DFT results

Ag₇MgF₁₂ [R3̄]
functional: r2SCAN
elastic constant (C15): -2.7 GPa

MnPt₈Zn₂ [C2/m]
functional: r2SCAN
plasma frequency: 2.76 eV
rms Fermi velocity: 2.55 ×10⁵ m/s
resistivity times mean free path: 20.1 ×10⁻¹⁶ Ω m²
lowest plasma frequency: 2.62 eV
highest plasma frequency: 3.00 eV
resistivity times mean free path along best axis: 19.1 ×10⁻¹⁶ Ω m²

ilmenite-type silver antimonate
functional: HSE06
calculated least direct gap: 1.85 eV
lab value: AgSbO3 (Fd-3m): band gap = 2.3 eV (powder, spectroscopic ellipsometry)

Co₈Al [I4/mmm]
functional: r2SCAN
shear modulus: 92.4 GPa
Young's modulus: 240 GPa
Poisson ratio: 0.30
density: 8.30 g/cm³
hydrostatic bulk modulus: 197 GPa
universal anisotropy index: 2.1

LaScNi2Al4 [Amm2]
functional: r2SCAN
elastic constant (C11): 156 GPa
elastic constant (C12): 80.9 GPa
elastic constant (C13): 61.5 GPa
elastic constant (C22): 169 GPa
elastic constant (C23): 64.8 GPa
elastic constant (C33): 80.4 GPa

Rb2BaPbBr6 [P21/c]
functional: r2SCAN+rVV10
mean Bader basin volume (Rb): 29.8 Å³
mean Bader basin volume (Ba): 28.1 Å³
mean Bader basin volume (Pb): 25.1 Å³
mean Bader basin volume (Br): 45.5 Å³

Ru₃Mo₃N₄ [P4mm]
functional: HSE06
net magnetic moment: 0.2 μB per atom

ε-indium monoselenide [P6̄m2]
functional: r2SCAN + SOC
remark: The undoped crystal's own electrons and holes change the coefficient by 10 μV/K or more up to 10¹⁸ per cm³ at 900 K, and the second set's often at heavier doping and lower temperature too. Those values hang on the gap, and on giving electrons and holes the same relaxation time. r2SCAN usually makes a gap too narrow. HSE06 gives these bands a gap of 1.13 eV
undoped conductivity over relaxation time (600 K): 0.0012 ×10¹⁸ per Ω m s
undoped conductivity over relaxation time (900 K): 0.029 ×10¹⁸ per Ω m s

ScSbTe₃ [Pnma]
functional: r2SCAN + SOC
remark: The undoped crystal's own electrons and holes change the coefficient by 10 μV/K or more up to 10¹⁸ per cm³ at 600 K and up to 10¹⁹ at 900 K, and the second set's often at heavier doping and lower temperature too. Those values hang on the gap, and on giving electrons and holes the same relaxation time. r2SCAN usually makes a gap too narrow. HSE06 gives these bands a gap of 0.95 eV
undoped conductivity over relaxation time (a, 600 K): 0.0030 ×10¹⁸ per Ω m s
undoped conductivity over relaxation time (a, 900 K): 0.043 ×10¹⁸ per Ω m s
undoped conductivity over relaxation time (b, 600 K): 0.014 ×10¹⁸ per Ω m s
undoped conductivity over relaxation time (b, 900 K): 0.24 ×10¹⁸ per Ω m s
undoped conductivity over relaxation time (c, 600 K): 0.0032 ×10¹⁸ per Ω m s
undoped conductivity over relaxation time (c, 900 K): 0.044 ×10¹⁸ per Ω m s

BiAuS₂ [P1]
functional: r2SCAN+rVV10 shifted to the HSE06 gap
calculated onset above band gap: 0.49 eV
onset of direct absorption at 10 per μm: 2.29 eV
direct absorption at 589 nm: 3.2 per μm
efficiency of an ideal solar cell 0.5 μm thick by direct absorption: 16.5 %

Ta₁₄S₂₉ [P1]
functional: r2SCAN+rVV10
net magnetic moment: 0.0 μB per atom

C₈H₂₄Cl₄N₂Pb [Cmc2₁]
functional: r2SCAN+rVV10
electrons per atom (filled shells, Pb 6p): 1.0
band centre from the valence band top (filled shells, Pb 6p): -2.87 eV
electrons per atom (filled shells, C 2p): 3.1
band centre from the valence band top (filled shells, C 2p): -4.59 eV
electrons per atom (filled shells, Cl 3p): 5.6
band centre from the valence band top (filled shells, Cl 3p): -1.90 eV

NbV₆Ru₅ [Cmmm]
functional: r2SCAN + SOC
orbital moments (spins along c, Nb): -0.003 μB
orbital moments (spins along a, Nb): -0.003 μB

MoPd₅Pt₂ [Pbam]
functional: r2SCAN
absorption of a small sphere in water (400 to 700 nm): 8.9 μm²/μm³
absorption of a small sphere in water (700 to 1350 nm): 2.0 μm²/μm³

triclinic tungsten(VI) oxide [P1̄]
functional: HSE06
calculated band gap: 3.0 eV
lab value: band gap = 2.6 eV (δ (triclinic), before transition to ε phase near -40 C)

potassium hexafluoromanganate(IV) (K₂MnF₆) [P6₃mc]
functional: r2SCAN+U
Curie Weiss temperature: -0.49 K

Tl₂VBr₄ [Pbam]
functional: r2SCAN+U+rVV10
site moments (V): 2.58 μB

MoP2 [C2/m], +3% biaxial strain in the (001) plane
functional: r2SCAN
longest distance from P to its first shell of neighbours: 2.803 Å
strain normal to the (001) plane: -1.867 %

BaAg₄Zn₂ [I4/mmm]
functional: r2SCAN
plasma frequency: 4.44 eV
rms Fermi velocity: 7.19 ×10⁵ m/s
resistivity times mean free path: 19.8 ×10⁻¹⁶ Ω m²
lowest plasma frequency: 4.31 eV
highest plasma frequency: 4.69 eV
resistivity times mean free path along best axis: 18.2 ×10⁻¹⁶ Ω m²

PNO2F6 [C2/m]
functional: SevenNet-l3i5+D3(BJ) (machine-learned potential)
remark: doubtful: it relaxed to a cell whose proportions differ from the given one's by over 8%
volume: 12 Å³ per atom

SnSe3 [P21/m], holes
functional: HSE06 + SOC
Seebeck coefficient at 300 K (doping 1e+18 per cm³): 11 μV/K
Seebeck coefficient at 300 K (doping 1e+19 per cm³): 11 μV/K
Seebeck coefficient at 300 K (doping 1e+20 per cm³): 15 μV/K
Seebeck coefficient at 300 K (doping 1e+21 per cm³): 15 μV/K

Hf₂ZrZn [P4/mmm]
functional: r2SCAN
resistivity times mean free path along worst axis: 22.0 ×10⁻¹⁶ Ω m²

Gd2Zn2Cu [C2/m]
functional: r2SCAN
remark: doubtful: it relaxed to a cell whose proportions differ from the given one's by over 8%
bulk modulus: 67 GPa

Fr₃RbCu₄ [Pmmm], (001)-plane biaxial strain: -1%
functional: r2SCAN
volume: 39 Å³ per atom